Computed values

[r2SCAN, harmonic, at constant volume] Hf3ZrO8 (space group I-42m): lattice specific heat at 298 K in the harmonic approximation (r2SCAN) = 227 J/(mol K)
[r2SCAN+U] Ta3W(PO4)6 (space group R3): heat capacity at constant volume (50 K) = 92 J/(mol K), heat capacity at constant volume (100 K) = 224 J/(mol K), heat capacity at constant volume (200 K) = 422 J/(mol K), heat capacity at constant volume (298 K) = 544 J/(mol K), heat capacity at constant volume (600 K) = 724 J/(mol K), heat capacity at constant volume (1000 K) = 796 J/(mol K)
[r2SCAN] Ba₃ZnRu₂O₉ (space group #194): vibrational entropy S_vib at T = 50 K = 32 J/(mol K), vibrational entropy S_vib at T = 100 K = 108 J/(mol K), vibrational entropy S_vib at T = 200 K = 252 J/(mol K), vibrational entropy S_vib at T = 298 K = 364 J/(mol K), vibrational entropy S_vib at T = 600 K = 598 J/(mol K), vibrational entropy S_vib at T = 1000 K = 783 J/(mol K)
[r2SCAN] Ba₄IrO₆ (space group #167): mean atomic volume V_at (T = 300 K) = 17.66 Å^3/atom, ρ(300 K) = 7.16 g cm⁻³, bulk modulus without zero-point or thermal effects = 87 GPa, B(0 K) = 85 GPa, B(300 K) = 82 GPa, heat capacity at constant pressure (T = 300 K) = 243 J/(mol K)
[PBEsol+DMFT] IrNi₃ (110) (space group #123), t_film = 5.5 Å: γ_el = 41.96 mJ/(mol K²)
[PBEsol] monoclinic AlGaO₃: average linear thermal expansion coefficient at room temperature = 4.933 ×10⁻⁶ K⁻¹, Grüneisen constant γ at room temperature = 0.926, heat capacity at room temperature under constant pressure = 87.60 J/(mol K), standard entropy at 298.15 K = 75.50 J/(mol K)
[PBEsol+DMFT] Zr5RuFe4 (space group P4/mmm), on the lattice of Ti5RuFe4: γ_el = 12.82 mJ/(mol K²)
[r2SCAN] Ga₄Al₂Bi (space group #12): E_hull = 171 meV per atom, energy of cohesion = 2.81 eV per atom, N(E_F) = 0.38 per eV per atom, bare electronic specific heat coefficient γ = 6.37 mJ/(mol K²), crystal density = 6.48 g cm⁻³, formation energy with SOC = 0.169 eV per atom
[r2SCAN] BeAs₂ (space group #15): vibrational entropy S_vib at T = 50 K = 5.7 J/(mol K), vibrational entropy S_vib at T = 100 K = 20.7 J/(mol K), vibrational entropy S_vib at T = 200 K = 49.8 J/(mol K), vibrational entropy S_vib at T = 298 K = 72.3 J/(mol K), vibrational entropy S_vib at T = 600 K = 119.4 J/(mol K), vibrational entropy S_vib at T = 1000 K = 156.3 J/(mol K)
[r2SCAN] titanium disilicide (TiSi2) (space group #62): E_hull = 90 meV per atom, energy of cohesion = 5.13 eV per atom, N(E_F) = 0.16 per eV per atom, bare electronic specific heat coefficient γ = 1.14 mJ/(mol K²), crystal density = 3.99 g cm⁻³ [experimental value: TiSi2 (Fddd): Sommerfeld coefficient = 3.36 mJ/(mol K²) (from 1.6 to 22 K, from the heat capacity, on a single crystal); TiSi2 (orthorhombic, Fddd): density = 4.15 g/cm³ (theoretical density)]
[r2SCAN+U] kagome-staircase manganese orthovanadate (Mn3V2O8): heat capacity at constant volume (50 K) = 34 J/(mol K), heat capacity at constant volume (100 K) = 105 J/(mol K), heat capacity at constant volume (200 K) = 200 J/(mol K), heat capacity at constant volume (298 K) = 247 J/(mol K), heat capacity at constant volume (600 K) = 299 J/(mol K), heat capacity at constant volume (1000 K) = 315 J/(mol K)
[harmonic phonons in HSE06 (as a correction to r2SCAN's)] delafossite copper scandium oxide (CuScO2) (space group #166), element: Cu: upper-to-lower edge frequency ratio of the lowest phonon band gap (HSE06, 1 if no gap) = 1.07, harmonic ZPVE at the HSE06 level = 62.8 meV per atom, S_vib (298 K, HSE06) = 83.6 J/(mol K), heat capacity at 298 K in the harmonic approximation (HSE06) = 78.0 J/(mol K), copper phonon band centre (HSE06 hybrid functional) = 161 cm⁻¹, HSE06 mean force constant of Cu = 170 N/m
[r2SCAN] Y6RhPt5 (space group Immm): E_hull = 62 meV per atom, energy of cohesion = 6.09 eV per atom, N(E_F) = 0.45 per eV per atom, bare electronic specific heat coefficient γ = 12.6 mJ/(mol K²), crystal density = 10.64 g cm⁻³, formation energy with SOC = -1.180 eV per atom
[r2SCAN] Pt₂Al₃:Sn (1 Sn_Al per 12 Al sites): relative volume of formation = 0.367 %, ΔH_f = -1.017 eV/atom, energy relative to the lowest-energy decomposition products = 0.026 eV/atom
[r2SCAN] Au₂Zn₇ (space group #164): E_hull = 91 meV per atom, energy of cohesion = 1.97 eV per atom, N(E_F) = 0.20 per eV per atom, bare electronic specific heat coefficient γ = 4.14 mJ/(mol K²), crystal density = 10.63 g cm⁻³, formation energy with SOC = -0.079 eV per atom
[PBEsol+DMFT] ZrTi₂TaN (space group #123): γ_el = 8.835 mJ/(mol K²)